{"formula": "Ba2HoCu3O6", "sg": "P4/mmm, tetragonal", "xc": "r2SCAN", "nearest neighbours (Cu–O) [Å]": 1.80, "nearest neighbours (Ho–O) [Å]": 2.38, "nearest neighbours (Ba–O) [Å]": 2.76}
{"formula": "NaGdTiO4", "sg": "P4/nmm, tetragonal", "xc": "r2SCAN", "Curie Weiss temperature [K]": -14}
{"formula": "technetium(V) oxide", "sg": "C2/c, monoclinic", "xc": "r2SCAN", "field gradient Vzz (Tc) [×10²¹ V/m²]": -4.58, "field gradient's asymmetry (Tc)": 0.76, "quadrupole coupling size (Tc) [MHz]": 14.3, "highest NQR line (Tc) [MHz]": 2.26}
{"formula": "Ba3AsP", "sg": "P21/c", "xc": "r2SCAN+rVV10", "formation energy [eV/atom]": -1.26}
{"formula": "SrW2O6", "sg": "C2/m, monoclinic", "xc": "HSE06", "calculated least direct gap [eV]": 1.91}
{"formula": "BaY5Bi6", "sg": "C2/m, monoclinic", "xc": "r2SCAN+rVV10", "elastic constant (C11) [GPa]": 87.6, "elastic constant (C12) [GPa]": 28.9, "elastic constant (C13) [GPa]": 42.0, "elastic constant (C22) [GPa]": 89.9, "elastic constant (C23) [GPa]": 42.5, "elastic constant (C33) [GPa]": 75.1}
{"formula": "Cs3HICl", "sg": "P2_1/m, monoclinic", "xc": "r2SCAN+rVV10", "electrons per atom (filled shells, Cl 3p)": 5.8, "band centre from the valence band top (filled shells, Cl 3p) [eV]": -2.91}
{"formula": "magnesium orthostannate", "sg": "Pbam, orthorhombic", "measured": "Mg2SnO4 (spinel, Fd-3m): density = 4.864 g/cm³ (X-ray density)", "xc": "r2SCAN", "shear modulus [GPa]": 89.9, "Young's modulus [GPa]": 224, "Poisson ratio": 0.25, "density [g/cm³]": 4.95, "hydrostatic bulk modulus [GPa]": 149, "universal anisotropy index": 0.76}
{"formula": "double perovskite Ba2CoMoO6", "case": "(100) surface plane, top layer half a plane of Ba, then O, from the bulk band edges", "xc": "r2SCAN+U", "surface electron affinity [eV]": 1.22}
{"formula": "BaMn(PO4)2", "sg": "P-3, trigonal", "xc": "r2SCAN+U", "energy above hull [meV/atom]": 0.0, "density [g/cm³]": 4.17}
{"formula": "D022 TaPd3", "sg": "I4/mmm, tetragonal", "case": "[100] axis strained by +3.6%, remaining dimensions unchanged", "xc": "r2SCAN", "lowest optical phonon at the zone centre (negative if imaginary) [cm⁻¹]": 103.5}
{"formula": "plutonium dodecaboride", "sg": "Fm-3m, cubic", "case": "+1% uniaxial deformation along [001]", "xc": "r2SCAN", "density of states within about 0.4 eV of the Fermi level [states/eV per atom]": 0.158, "spin polarisation near the Fermi level [%]": 20.01, "largest spin moment on one atom [μB]": 4.519, "energy relative to the unstrained cell [meV/atom]": 1.000, "uniaxial stress, positive in tension [GPa]": 4.191}
{"formula": "L10 iron platinum", "sg": "P4/mmm, tetragonal", "measured": "net moment = 1.7 μB/atom", "xc": "r2SCAN", "net magnetic moment [μB/atom]": 1.78}
{"formula": "Gd3WO6Cl3", "sg": "P6_3/m, hexagonal", "case": "temperature: 600 K", "xc": "r2SCAN", "frequency below which heat is carried in 100 nm grains (50%) [cm-1]": 51, "frequency below which heat is carried in 100 nm grains (90%) [cm-1]": 455}
{"formula": "C14H19BrO4", "sg": "P21", "xc": "r2SCAN+rVV10", "electron mass (along b) [m_e]": 2.6, "electron mass (along a) [m_e]": 8.3}
{"formula": "La6AlGe2", "sg": "Immm", "xc": "r2SCAN", "elastic constant (C11) [GPa]": 71.5, "elastic constant (C12) [GPa]": 23.8, "elastic constant (C13) [GPa]": 25.6, "elastic constant (C22) [GPa]": 70.1, "elastic constant (C23) [GPa]": 27.1, "elastic constant (C33) [GPa]": 74.4}
{"formula": "Cd(0001) in contact with ZrO2(001) (tetragonal zirconia structure)", "xc": "r2SCAN+rVV10", "remark": "this method failed a lab check: a work of adhesion's change between two substrates", "work of separation [J/m²]": 0.530, "work of adhesion (at most twice the metal's surface energy) [J/m²]": 0.528, "contact angle [degrees]": 81.4}
{"formula": "Hf4NiCuP2", "sg": "Pm, monoclinic", "xc": "r2SCAN", "calculated band gap with spin-orbit coupling [eV]": 0.00}
{"formula": "WIr/AlN(10-10) stack", "xc": "r2SCAN", "interface energy [J/m²]": 2.81}
{"formula": "SrBe2Si2O7", "sg": "Pmn2_1, orthorhombic", "xc": "r2SCAN", "net magnetic moment [μB/atom]": 0.00}
{"formula": "amorphous As33S39Se28", "xc": "r2SCAN+rVV10", "remark": "a learned potential made the glass", "harmonic heat capacity (100 K) [J/(g K)]": 0.258, "harmonic heat capacity (150 K) [J/(g K)]": 0.320, "harmonic heat capacity (200 K) [J/(g K)]": 0.354, "harmonic heat capacity (250 K) [J/(g K)]": 0.375, "harmonic heat capacity (300 K) [J/(g K)]": 0.387, "harmonic heat capacity (400 K) [J/(g K)]": 0.401}
{"formula": "tungsten digermanide", "sg": "I4/mmm, tetragonal", "xc": "r2SCAN", "formation energy [eV/atom]": 0.13}
{"formula": "MnPt12Ga3", "sg": "P4/mmm, tetragonal", "xc": "r2SCAN", "calculated band gap with spin-orbit coupling [eV]": 0.00}
{"formula": "amorphous-SiO2/mostly crystalline HfO2 interface with an oxide layer of Dy and La in a 75:25 ratio", "xc": "r2SCAN", "remark": "a learned potential made the glass", "threshold shift [V]": -0.403, "added thickness [Å]": 2.624, "energy per cation from its crystalline oxide [eV]": -0.207}
{"formula": "CaY2Au3", "sg": "P4/mmm, tetragonal", "xc": "r2SCAN", "interband ε2 (0.5 eV)": 62, "interband ε2 (0.75 eV)": 36, "interband ε2 (1 eV)": 19, "interband ε2 (1.25 eV)": 10, "interband ε2 (1.5 eV)": 7.3, "interband ε2 (2 eV)": 4.8}
{"formula": "CaCoIn5", "sg": "P4/mmm", "xc": "r2SCAN", "bulk modulus [GPa]": 57}
{"formula": "Sr2BiH2", "sg": "I4/mmm, tetragonal", "xc": "PBEsol", "lowest optical phonon at the zone centre (negative if imaginary) [cm⁻¹]": 78.24}
{"formula": "stannous telluride", "sg": "Pnma, orthorhombic", "case": "Te vacancy defect", "xc": "r2SCAN+rVV10 with HSE06 band edges", "remark": "further charges may be stable", "transition level above valence band (+2/0) [eV]": 0.19, "transition level below conduction band (+2/0) [eV]": 0.28}
{"formula": "Cu3InO6", "sg": "Cmmm, orthorhombic", "xc": "r2SCAN", "density [g/cm³]": 6.43, "energy above competing phases [meV/atom]": 40, "cohesive energy [eV/atom]": 4.00}
{"formula": "CaMg3Ni8", "sg": "R3m", "xc": "r2SCAN", "net magnetic moment [μB/atom]": 0.21}
{"formula": "La3SnO3", "sg": "P-1, triclinic", "case": "substitutional As on the O site (site 3 of 3), substitution level 1/12", "xc": "PBEsol", "substitution energy [eV]": 4.44}
{"formula": "chalcopyrite copper aluminium ditelluride", "case": "Cu self-interstitial", "xc": "r2SCAN+rVV10 with HSE06 band edges", "unpaired electrons (charge +1)": 0.00, "unpaired electrons (charge 0)": 1, "unpaired electrons (charge -1)": 0.00}